Calculated properties

We ran r²SCAN+rVV10 with HSE06 band edges on N on S's site in MoS2 in P63/mmc (remark: The perfect crystal gains by a distortion that a defect or a carrier set off in another calculation, so it is probably unstable at 0 K, and these numbers are for the undistorted form) and found that its number of singly occupied orbitals in the 0 charge state is 1 and its number of singly occupied orbitals in the -1 charge state is 0.00.
We ran r2SCAN on orthorhombic La2CuScSe5 in #36 and found that its valence-band separation Ev1 − Ev2 is 0.18 eV.
When tetragonal Ti2Ni9Cu in #123 is calculated with r2SCAN, the N(EF) is 0.63 per eV per atom.
We ran r2SCAN on trigonal Ni13Ga3Ge6 in #152 and found that its formation enthalpy is -0.30 eV/atom.
When valence-band holes in tetragonal La2HfN2S2 in #139 is calculated with r²SCAN with spin–orbit coupling (remark: The undoped crystal's own electrons and holes change the coefficient by 10 μV/K or more up to 10¹⁸ per cm³ at 900 K, and the second set's often at heavier doping and lower temperature too. Those values hang on the gap, and on giving electrons and holes the same relaxation time. r2SCAN usually makes a gap too narrow. HSE06 gives these bands a gap of 1.62 eV), the maximum PF/τ at 900 K with a Seebeck coefficient of at least 100 μV/K in magnitude is 23 ×10¹⁰ W/(m K² s).
We ran r²SCAN, against HSE06's band edges on a Na vacancy defect (Vac(Na)) in monoclinic Na2CS3 in #15 and found that its defect acceptor level above the valence band edge is 0.94 eV and its ionization energy of the deepest defect level, measured from the nearer band edge is 0.94 eV.
We ran r²SCAN+rVV10 on triclinic C15H10BrClO2S in #2 and found that its distance between the nearest carbon and hydrogen atoms is 1.08 Å, its distance between the nearest carbon and oxygen atoms is 1.36 Å, its NN C–C separation is 1.37 Å, its distance between the nearest oxygen and sulfur atoms is 1.50 Å, its distance between the nearest carbon and chlorine atoms is 1.74 Å and its distance between the nearest carbon and bromine atoms is 1.90 Å.
We ran r2SCAN on hexagonal Zr5AlSb3 in #193 and found that its reflectivity (450 nm) is 45 %, its reflectivity (550 nm) is 51 %, its reflectivity (633 nm) is 55 % and its reflectivity (650 nm) is 56 %.
When trigonal ordered Ga0.5Al0.5As in #156 (+0.5% isotropic strain within the (0001) plane) is calculated with GFN1-xTB (tight binding), the mean atomic volume is 23.0 Å³/atom.
When niobium digermanide (10-11) deposited on V2B3(111) is calculated with r²SCAN+rVV10, the separation work is 2.83 J m⁻², the smallest cross-interface atomic separation is 2.22 Å and the ΔΦ (NbGe2 relative to V2B3) is -0.32 eV.
When a neutral H vacancy in LiOH in P4/nmm (24-atom cell, from the pure elements) is calculated with rVV10, the defect formation enthalpy ΔHf is 2.98 eV.
When monoclinic Zr7As4 in #12 is calculated with PBEsol, the plasma energy ħω_p is 2.1 eV, the rms Fermi velocity is 0.21 ×10⁶ m/s, the total DOS at the Fermi level (both spins) is 0.73 per eV per atom, the electron–phonon coupling constant λ is 0.45, the transport EPC parameter is 0.46 and the median phonon energy weighted by α_tr²F(ω)/ω is 17 meV.
When the (001) surface of AgInSn3 in C2/m (17.4 Å film) is calculated with r²SCAN+SOC, the theoretical band-gap energy is 0.00 eV.
We ran r2SCAN on tetragonal FeCoPd2As2 in #115 and found that its modulus of elasticity in shear is 30 GPa and its modulus of elasticity in tension is 84 GPa.
When monoclinic C5H4AgF3N2O3S in #15 is calculated with r²SCAN with spin–orbit coupling, the spin-orbit-induced spin splitting in the valence band is 0.00 meV, the valence-band spin-splitting strength αv is 0.00 eV Å, the CB spin splitting is 0.00 meV and the spin-splitting strength α in the conduction band is 0.00 eV Å.
When CaMg2Sb2 in P-3m1 is calculated with r²SCAN with spin–orbit coupling (remark: The undoped crystal's own electrons and holes change the coefficient by 10 μV/K or more up to 10¹⁸ per cm³ at 900 K, and the second set's often at heavier doping and lower temperature too. Those values hang on the gap, and on giving electrons and holes the same relaxation time. r2SCAN usually makes a gap too narrow. HSE06 gives these bands a gap of 1.14 eV), the Seebeck coefficient at zero doping and 600 K with 1/τ(E) ∝ DOS(E) is 507 μV/K and the Seebeck coefficient at zero doping and 900 K with 1/τ(E) ∝ DOS(E) is 276 μV/K.
We ran r2SCAN on monoclinic Ba2Pd6CuGe in #12 and found that its Ba 5d PDOS at EF (states/eV/Ba atom) is 0.20, its Pd 4d PDOS at EF (states/eV/Pd atom) is 0.17, its Cu 3d PDOS at EF (states/eV/Cu atom) is 0.10, its Ge 4s PDOS at EF (states/eV/Ge atom) is 0.037 and its Ge 4p PDOS at EF (states/eV/Ge atom) is 0.60.
When cubic Hf2RuPd in #225 is calculated with r2SCAN, the mean atomic volume is 17.5 Å³/atom.
We ran r2SCAN on monoclinic Ca2MgPd2 in #15 and found that its theoretical band-gap energy is 0.00 eV.
We ran r²SCAN+U on zircon-type USiO4 and found that its mean atomic volume is 12.8 Å³/atom. As measured, it has a volume of 12.77 Å³/atom (diffraction).
We ran B3LYP on BaCuSeF in P4/nmm and found that its formation enthalpy is -2.29 eV/atom.
We ran r²SCAN with spin–orbit coupling on electrons in the conduction band of orthorhombic Ba2PtO3 in #71 (remark: The undoped crystal's own electrons and holes change the coefficient by 10 μV/K or more up to 10¹⁹ per cm³ at 600 K and up to 10²⁰ at 900 K, and the second set's often at heavier doping and lower temperature too. Those values hang on the gap, and on giving electrons and holes the same relaxation time. r2SCAN usually makes a gap too narrow. HSE06 gives these bands a gap of 1.71 eV) and found that its thermoelectric power at 600 K and a carrier density of 1e+18 cm⁻³ is -314 μV/K, its thermoelectric power at 600 K and a carrier density of 1e+19 cm⁻³ is -390 μV/K, its thermoelectric power at 600 K and a carrier density of 1e+20 cm⁻³ is -271 μV/K and its thermoelectric power at 600 K and a carrier density of 1e+21 cm⁻³ is -89 μV/K.
We ran r2SCAN on tetragonal Nb4VIr5 in #123 and found that its average QTAIM charge of Nb is 1.21 e, its average QTAIM charge of V is 1.27 e and its average QTAIM charge of Ir is -1.22 e.
When the C-Hf pair (C(O)–Hf(Si)) in low quartz (SiO2) is calculated with r2SCAN (remark: C_O–Hf_Si(-1) has rearranged away from the named sites), the acceptor level (0/-1) above Ev is 3.23 eV.
We ran r²SCAN+rVV10 on triclinic C4H14Cl2N2S2Te in #2 and found that its bulk/shear modulus ratio is 2.17, its longitudinal sound velocity is 3.18 km/s, its transverse sound velocity is 1.70 km/s, its average elastic wave velocity vm is 1.90 km/s, its Debye temperature TD is 248 K and its minimum lattice contribution to the thermal conductivity is 0.70 W/mK.
We ran r2SCAN on monoclinic CoNi3Ge4 in #6 and found that its absorption cross section per unit volume of a small sphere in water from 400 to 700 nm is 12 μm²/μm³ and its absorption cross section per unit volume of a small sphere in water from 700 to 1350 nm is 4.2 μm²/μm³.
When triclinic C13H14O4 in #2 is calculated with r²SCAN+rVV10, the electron effective mass m* is 49.00 m0.
We ran r2SCAN on Pd2Pt3 in I4/mmm and found that its bare plasma frequency ωpl is 7.04 eV, its rms band velocity at the Fermi level is 4.32 ×10⁵ m/s, its electrical resistivity times electron MFP is 5.24 ×10⁻¹⁶ Ω m², its lowest plasma frequency ωp is 6.65 eV, its maximum plasma energy ħω_p is 7.22 eV and its best-axis ρλ is 4.95 ×10⁻¹⁶ Ω m².
When the (0001) surface of hexagonal WS2 in #187 (S-terminated, with W, S, S, W, S and S beneath, from the bulk band edges) is calculated with HSE06, the surface ionization potential (IP) is 5.53 eV. When WS2 (R3m) is measured, the surface ionisation energy is 5.74 eV (film, 1 layer).
When melt-quenched amorphous Si0.7Al0.3OxNy (N/(N+O) = 0.17) is calculated with a learned potential, the mass per unit volume is 2.523 g/cm^3, the number of atoms per unit volume is 75.480 atoms/nm³ and the mean coordination of the cations is 4.061.
We ran HSE06 with spin–orbit coupling on electrons in the conduction band of monoclinic LaBi5O9 in #8 and found that its thermoelectric power at 300 K and a carrier density of 1e+18 cm⁻³ is -554 μV/K, its thermoelectric power at 300 K and a carrier density of 1e+19 cm⁻³ is -358 μV/K, its thermoelectric power at 300 K and a carrier density of 1e+20 cm⁻³ is -170 μV/K and its thermoelectric power at 300 K and a carrier density of 1e+21 cm⁻³ is -39 μV/K.
When melt-quenched amorphous Ta0.63Hf0.19La0.18O2.225 is calculated with r²SCAN+rVV10 (remark: a learned potential made the glass), the density (d) is 7.822 g/cm^3, the modulus of elasticity in tension is 98.7 GPa, the average cation coordination is 6.19, the average bond length is 2.114 Å and the formation energy per atom (E_form) is -3.31 eV/atom.